DFT results

| crystal | space group | case | method | remark | highest phonon wavenumber at q = 0 (without LO–TO splitting) [cm^-1] | observed |
|---|---|---|---|---|---|---|
| TaWMoRh | F-43m | - | MACE-MPA-0 (machine-learned potential) | without LO-TO splitting | 186 | - |
| NaInAl2Te4 | I422 | - | r2SCAN+rVV10 | without LO-TO splitting | 341 | - |
| ordered W0.5Mo0.5 | Cmme | -2% (010) biaxial strain | EAM (force field) | without LO-TO splitting | 293 | - |
| ZrTi2HfN4 | P4mm | - | DFT (PBEsol) | without LO-TO splitting | 631 | - |
| Sc5Ga3O12 | Ia-3d | - | r2SCAN meta-GGA | without LO-TO splitting | 773 | - |
| VRuSi | F-43m | - | PET-OMAD-S (machine-learned potential) | without LO-TO splitting | 307 | - |
| Al3PSb2 | I-4m2 | - | PET-OMAD-S (machine-learned potential) | without LO-TO splitting | 378 | - |
| AlBNP | P3m1 | +1.6% (0001) biaxial strain | DFT (PBEsol) | without LO-TO splitting | 842 | - |
| YGa2 | P6/mmm | -2.25% biaxial strain in the (11-20) plane, other dimensions held | DFT (PBEsol) | without LO-TO splitting | 294 | - |
| CaGaSiH | P3m1 | +1.5% (0001) biaxial strain | DFT (PBEsol) | without LO-TO splitting | 1155 | - |
| ordered Ta0.5Nb0.5C | P-4m2 | - | r2SCAN meta-GGA | without LO-TO splitting | 721 | - |
| AgPb2InS4 | C2/m | - | r2SCAN+rVV10 | without LO-TO splitting | 271 | - |
| tetragonal zirconium dihydride | - | - | DFT (PBE) | without LO-TO splitting | 1290 | - |
| weberite-type Ho3TaO7 | - | - | r2SCAN meta-GGA | without LO-TO splitting | 899 | - |
| omega-phase titanium | - | P = 3 GPa | DFT-LDA | without LO-TO splitting | 230 | - |
| titanium disilicide | I4/mmm | - | DFT (PBEsol) | without LO-TO splitting | 327 | - |
| ordered ZnSe0.75Te0.25 | Cm | - | Stillinger-Weber (force field) | without LO-TO splitting | 327 | - |
| K2S | Fm-3m | - | DFT (PBEsol) | without LO-TO splitting | 169 | - |
| boron arsenate | I-4 | fixed BPO4 cell | PET-OMAD-S (machine-learned potential) | without LO-TO splitting | 948 | - |
| tetragonal sodium thiophosphate | P-421c | - | r2SCAN+rVV10 | without LO-TO splitting | 561 | highest zone-centre phonon 570 cm⁻¹ (powder, 100 K, Raman) |
| CrB-type CaSi | Cmcm | -0.8% biaxial strain in the (001) plane | DFT (PBEsol) | without LO-TO splitting | 382 | CaSi (Cmcm): highest zone-centre phonon 355.9 cm⁻¹ (film, micro-Raman at room temperature) |
| tetragonal palladium(II) oxide | P42/mmc | P = 15 GPa | DFT (PBEsol) | without LO-TO splitting | 660 | PdO (P42/mmc) at ambient pressure: highest zone-centre phonon 651 cm⁻¹ (B1g, highest of Raman-active modes only, Raman scattering) |
| Cd2Ti2P3Cl3 | C2/m | - | PET-OMat-S+D3(BJ) (machine-learned potential) | without LO-TO splitting | 369 | - |
| antifluorite lithium sulfide | - | P = 15 GPa | DFT (PBE) | without LO-TO splitting | 497 | Li2S (Fm-3m) at ambient pressure: highest zone-centre phonon 373 cm⁻¹ (powder, Raman spectroscopy) |
| InGaN2 | P3m1 | - | DFT (PBEsol) | without LO-TO splitting | 646 | - |
| Li2MgTiO4 | C2 | - | r2SCAN meta-GGA | without LO-TO splitting | 588 | - |
| indium(I) chloride | P63mc | - | r2SCAN meta-GGA | without LO-TO splitting | 231 | - |
| K2CdSn4 | Imm2 | - | r2SCAN+rVV10 | without LO-TO splitting | 178 | - |
| Rb4Ta3SbO12 | R3m | - | r2SCAN meta-GGA | without LO-TO splitting | 847 | - |
| NaNO | P-1 | - | r2SCAN meta-GGA | without LO-TO splitting | 1418 | - |
| ZrPtSi | Pnma | - | PET-OMAD-S (machine-learned potential) | without LO-TO splitting | 372 | - |
| PbSrHfSnO6 | Pmmm | P = 3 GPa | DFT (PBE) | without LO-TO splitting | 800 | - |